{"compound": "W3Cr5", "space_group": "P4/mmm", "method": "mBEEF", "volume [Å³ per atom]": 12.8}
{"compound": "rhombohedral perovskite PrAlO3", "method": "PBE+D3", "volume [Å³ per atom]": 10.8, "experiment": "volume 10.78 Å³/atom (diffraction)"}
{"compound": "BeZn4S5", "space_group": "I-4m2", "system": "+1.2% biaxial strain in the (001) plane", "method": "HISS", "volume [Å³ per atom]": 18.6}
{"compound": "Tl3ZrBr7", "space_group": "Cm", "method": "r2SCAN+rVV10", "volume [Å³ per atom]": 35.5}
{"compound": "MnFeIrSi", "space_group": "F-43m", "method": "r2SCAN", "volume [Å³ per atom]": 12.4}
{"compound": "BaAu5", "space_group": "P6/mmm", "method": "r2SCAN", "volume [Å³ per atom]": 22.2, "experiment": "volume 21.23 Å³/atom (diffraction)"}
{"compound": "orthorhombic YInO3", "method": "r2SCAN", "volume [Å³ per atom]": 12.9, "experiment": "YInO3 (P63cm): volume 13.86 Å³/atom (diffraction)"}
{"compound": "Nb5S8", "space_group": "P312", "method": "r2SCAN+rVV10", "volume [Å³ per atom]": 18.5}